With r²SCAN+rVV10, we obtain for a hexagonal WC(10-10)/tetragonal MnAl(101) stack a work of separation W_sep of 4.36 J/m2, a shortest distance across the interface of 1.89 Å and a work function of the film minus that of the substrate of 0.709 eV.
Calculations on t-LiFeO2 (Pna21) with r²SCAN+U yield a max. AM spin splitting of 0.18 eV, an average altermagnetic (AM) splitting of opposite-spin bands of 0.019 eV and a stabilization energy of the best altermagnetic state over the best non-altermagnetic state of 49.2 meV per magnetic atom.
Experimentally, AgI (P63mc) has a shear modulus of 4.4 GPa (β), a Young's modulus of 12 GPa (β), a Poisson's ratio of 0.4 (β), a C11 of 29.3 GPa (295 K), a C12 of 21.3 GPa (295 K) and a C13 of 19.6 GPa (wurtzite, 298 K). Calculations on beta-AgI (P63mc) with PBE+D3 yield an isotropic modulus of rigidity of 4.37 GPa, an isotropic modulus of elasticity E of 12.5 GPa, a polycrystalline Poisson's ratio ν of 0.433, an elastic stiffness constant C11 of 36.8 GPa, an elastic stiffness constant C12 of 29.1 GPa and an elastic stiffness constant C13 of 26.8 GPa.
Calculations on monoclinic Y4PdPSe2 (P2/m) with r2SCAN yield a dip position in the reflection spectrum of 630 nm and a minimum reflectance of the dip of 19 %.
With r2SCAN, we obtain for tetragonal V5Rh4Pt (P4/mmm) a maximum sphere-projected spin moment of 0.80 μ_B.
With r2SCAN, we obtain for cubic Hf6PtBi (Pm-3) a density of states at the Fermi energy including spin-orbit interaction of 0.65 per eV per atom.
With r2SCAN, we obtain for orthorhombic ScNiZn (Pnma) a bare Drude plasma energy of 3.97 eV, a minimum Drude plasma frequency over polarization directions of 2.75 eV, a lowest plasmon frequency of 13.18 eV, a negative of the ratio of the real to the imaginary part of the permittivity at 633 nm of 0.17, a fraction of incident sunlight absorbed by an opaque specimen of 36 % and a T_lum (film thickness 10 nm) of 21 %.
With r2SCAN, we obtain for tetragonal Ni4Pd5Ag (P4/mmm) an average volume per atom of 13.5 Å³ per atom.
Calculations on p-type transport in monoclinic SrAl4O7 (C2/c) with r²SCAN + SOC yield a thermopower at 900 K for a doping level of 1e+18 cm⁻³ of 733 uV/K, a thermopower at 900 K for a doping level of 1e+19 cm⁻³ of 535 uV/K, a thermopower at 900 K for a doping level of 1e+20 cm⁻³ of 335 uV/K and a thermopower at 900 K for a doping level of 1e+21 cm⁻³ of 125 uV/K.
With r2SCAN, we obtain for monoclinic Na2Li2ZrSe4 (C2/m) an energy above the convex hull of 56 meV atom⁻¹, a cohesive energy (E_coh) of 3.80 eV/atom and a crystal density of 3.86 g/cm³.
Calculations on a film of trigonal Mg3Sb2(0001) on hexagonal MoSe2(0001) with r²SCAN+rVV10 with HSE06 band edges yield a hole barrier from the film into the substrate of 1.34 eV and an electron barrier from the substrate into the film of 0.458 eV.
Calculations on monoclinic CsTmP4O12·6H2O (C2/c) with r2SCAN yield a mean net atomic charge of Cs from Bader analysis of 0.91 e, a mean net atomic charge of Tm from Bader analysis of 2.37 e, a mean net atomic charge of H from Bader analysis of 0.64 e, a mean net atomic charge of P from Bader analysis of 3.87 e and a mean net atomic charge of O from Bader analysis of -1.47 e.